First-principles data

F6IrKTl [P-31c] / r²SCAN / V/N: 18 A^3/atom
CuNbTe2 [P21/m] / r2SCAN+rVV10 / V/N: 22 A^3/atom
IrLa8MoNb7O48Ti7 [P1] / r2SCANh / V/N: 13 A^3/atom
TbPO4 [P21/c] / r²SCAN / V/N: 11 A^3/atom; vs measured: TbPO4 (I41/amd): volume 12.13 Å³/atom (diffraction)
Hf2N6Ti3Zr [C2/m], uniaxial strain ∥ [100]: -0.8% / r²SCAN / V/N: 11 A^3/atom
C2NiSm [Amm2] / r²SCAN / V/N: 13 A^3/atom
Cd3MgS3Se [Pmm2] / HSE06 / V/N: 26 A^3/atom
yttrium hexaboride (YB6) [Pm-3m], +1% equibiaxial strain in (110) / r²SCAN / V/N: 10 A^3/atom
Pb4Se2SnTe3 [Cm] / HSE06 / V/N: 32 A^3/atom
AsTeY2 [R-3m] / r2SCAN+rVV10 / V/N: 27 A^3/atom
CSi11 [P3m1] / optB88-vdW / V/N: 19 A^3/atom
MoPdZr2 [P4/mmm] / r²SCAN / V/N: 19 A^3/atom
tungsten digermanide (WGe2) [I4/mmm] / WC / V/N: 15 A^3/atom
Pb2SSeTe2 [C2] / PBEsol / V/N: 32 A^3/atom
I7Nb3Te [P3m1], uniaxial strain ∥ [11-20]: -1.6% / r2SCAN+D3(BJ) / V/N: 32 A^3/atom
C2H3AgN4 [C2/c] / r2SCAN+rVV10 / V/N: 10 A^3/atom; vs measured: volume 10.51 Å³/atom (298 K, diffraction)